formula; symmetry; system; theory; remark; result; lab value
Mo(110)/Sc2O3(110) (bixbyite structure) interface; -; -; r2SCAN+rVV10; this method failed a lab check: a work of adhesion's change between two substrates; "separation work 1.64 J/m^2; work of adhesion Wad (at most 2γ_metal) 1.64 J/m^2; contact angle (CA) 121 °"; -
CaPd12Sn3; No. 123; Pb at the Sn position (Pb_Sn) (site 2 of 2), 1 in every 6 substituted; r²SCAN; -; D(E) averaged from about 0.4 eV below to about 0.4 eV above EF 0.488 states/eV per atom; -
PbNiPdO4; No. 74; -; HSE; -; largest unsigned sphere-projected magnetic moment among nickel sites 1.72 μ_B; -
(VxRh1−x)2O3 (x = 0.75); No. 15; random alloy; r2SCAN+U; -; volume per atom 10.2 A^3/atom; -
4H-silicon carbide; No. 186; diffusion of interstitial Pt, q=0; r²SCAN; -; "migration energy in the (0 0 1) plane 0.87 eV; migration barrier ΔEm in all three dimensions (upper limit) 2.44 eV"; -
Ba7Ca2Mn3V2O20; No. 166; -; HSE; -; "electronic dielectric constant 3.94; optical index n 1.98; birefringence δ 0.093; sub-gap reflectivity R 0.109; electronic polarisability 59.9 Å³ per formula unit"; -
BaMgIn2Ga; No. 119; -; r²SCAN; -; "optical reflectivity R at 450 nm 58 %; optical reflectivity R at 550 nm 59 %; optical reflectivity R at 633 nm 61 %; optical reflectivity R at 650 nm 60 %"; -
Lu5Si3; No. 193; -; HSEsol; -; D(E) averaged from about 0.4 eV below to about 0.4 eV above EF 0.382 states/eV per atom; -
NbPtS3Se; P3m1; -; vdW-DF; doubtful: it includes the strain energy of another functional's geometry; E_form -0.72 eV atom⁻¹; -
Sr2PtSe; No. 166; -; GGA-PBEsol; doubtful; "average electronic part of the relative permittivity 8.513; directionally averaged long-wavelength refractive index 2.918"; -
RhPt5Sn2; No. 55; -; r²SCAN; -; "imaginary part of the dielectric constant due to interband transitions at 3 eV 18; imaginary part of the dielectric constant due to interband transitions at 5 eV 8.3"; -
lithium aluminum nitride (Li3AlN2); No. 206; Li-site vacancy (V_Li), Δμ at the growth limit of lowest defect ΔHf; r2SCAN with HSE06 band edges; further charges may be stable; energy of defect formation with the Fermi level at the gap centre 0.88 eV; -
Rb2Nb3Cl9; C2/m; at 300 K; r2SCAN+rVV10; -; "κL along a 0.54 W m⁻¹ K⁻¹; κ_lat (b axis) 0.30 W m⁻¹ K⁻¹; lattice thermal conductivity along the c axis 0.46 W m⁻¹ K⁻¹"; -
SrLa4Te5; No. 12; -; r2SCAN+rVV10; -; N(EF) with SOC 0.55 per eV per atom; -
MgCrF5; No. 19; -; r2SCAN+U shifted to the HSE06 gap; -; "refractive index along the a axis at 589 nm 1.50; RI at 589 nm (along b) 1.51; RI at 589 nm (along c) 1.51"; -
C30H14F10; No. 2; -; r2SCAN+SOC; -; "spin-splitting energy ΔE (VB) 0.00 meV; spin-splitting parameter α of the valence band 0.00 eV Å; spin splitting of the conduction band 0.00 meV; conduction-band spin-splitting constant α 0.00 eV Å"; -
Al2VF9; P-3m1; -; r2SCAN+U; -; bulk modulus B0 128 GPa; -
CaCoSi2; No. 63; -; r²SCAN; -; E_form -0.48 eV atom⁻¹; -
NaCl-type yttrium arsenide; -; -; HSE06+SOC; -; "thermoelectric power of the undoped crystal at room temperature -12 μV/K; thermoelectric power of the undoped crystal at 600 K -21 μV/K; thermoelectric power of the undoped crystal at 900 K -26 μV/K"; -
indium hydroxide (In(OH)3); No. 148; -; HSE; -; calculated band gap Eg 4.68 eV; In(OH)3 (cubic, Im-3): band gap 4.99 eV (powder, UV-vis diffuse reflectance)
Ba2MgAs2; Ibam; -; r2SCAN+rVV10; -; volume per atom 31.7 A^3/atom; -
Ti2Co2Ir2ZnGa; No. 115; -; r²SCAN; -; calculated electronic band gap Eg with SOC included 0.00 eV; -
ZnSCl2; No. 5; gap: HSE06, wavelength: 589, thickness: 500; r2SCAN with independent particles and HSE06's gap, at 589 nm; -; "refractive index n at 589 nm (below the direct band gap) 1.77; Δn at 589 nm (for hν < direct Eg) 0.139"; -
Au(110) on top of Nd2S3(101); -; -; r2SCAN+rVV10; -; "minimum interfacial distance 2.44 angstrom; interfacial dipole 0.944 eV"; -